First-principles data

compound	space group	theory	r2SCAN gap with the coupling [eV]	measured
K2Cu2HgBr6	C2/m, monoclinic	r2SCAN+SOC	0.40	-
C11H9BrN4S	Pc	r2SCAN+SOC	2.49	-
LaCoH6	R-3m, rhombohedral	r2SCAN+SOC	2.11	-
KYP2S6	P-1	r2SCAN+SOC	2.88	-
Cs6WP4	P6_3mc, hexagonal	r2SCAN+SOC	0.75	-
Na5PaO5	C2/m, monoclinic	r2SCAN+SOC	2.68	-
LiVN2	Pna21	r2SCAN+SOC	1.58	-
K2Mg3O4	C2/c, monoclinic	r2SCAN+SOC	3.66	-
ordered BaCd0.5Zn0.5OSe	P3m1, trigonal	r2SCAN+SOC	2.10	-
ordered Cs0.4Rb0.6Cl	C2/m, monoclinic	r2SCAN+SOC	5.22	-
C21H34O4SSi	P1, triclinic	r2SCAN+SOC	3.96	-
K2Sn(NH2)6	R-3, rhombohedral	r2SCAN+SOC	2.96	-
Ba2InTe4	P-1	r2SCAN+SOC	0.72	-
C18H12Br2S4	P2_1/c, monoclinic	r2SCAN+SOC	1.73	-
molybdic anhydride	Pc, monoclinic	r2SCAN+SOC	2.55	MoO3 (Pnma): band gap 2.8 eV (powder, diffuse reflectance)
C6H5NS4	P2_1/c, monoclinic	r2SCAN+SOC	2.34	-
K2SeCl2F4	I4/mmm	r2SCAN+SOC	2.88	-
Rb2AuGaH6	Cm, monoclinic	r2SCAN+SOC	4.09	-
Rb7NbAs4	Pmn2_1, orthorhombic	r2SCAN+SOC	1.36	band gap 1.8 eV
RbAg2CuSe2	Pnnm, orthorhombic	r2SCAN+SOC	0.80	-
SrCaZnP2	Cmc21	r2SCAN+SOC	1.17	-
SrGa2I6	R3	r2SCAN+SOC	2.78	-
AgBr7	P-1, triclinic	r2SCAN+SOC	1.26	-
K6PbI8	Fm-3m	r2SCAN+SOC	3.07	-
Ba5I2O12	Pnma	r2SCAN+SOC	3.51	-
C10H12IN5O3	P21	r2SCAN+SOC	3.49	-
BaAc2PtO5	P4/mbm, tetragonal	r2SCAN+SOC	2.54	-
Rb3NpO4(OH)2·3H2O	C2/c, monoclinic	r2SCAN+SOC	1.55	-
Pb(BF4)Br	C2/m, monoclinic	r2SCAN+SOC	3.56	-
La2GeBr2	P-3m1, trigonal	r2SCAN+SOC	0.54	-
rocksalt sodium iodide	-	r2SCAN+SOC	4.21	band gap 5.8 eV
ordered CuGa0.75Al0.25Se2	P1, triclinic	r2SCAN+SOC	0.74	-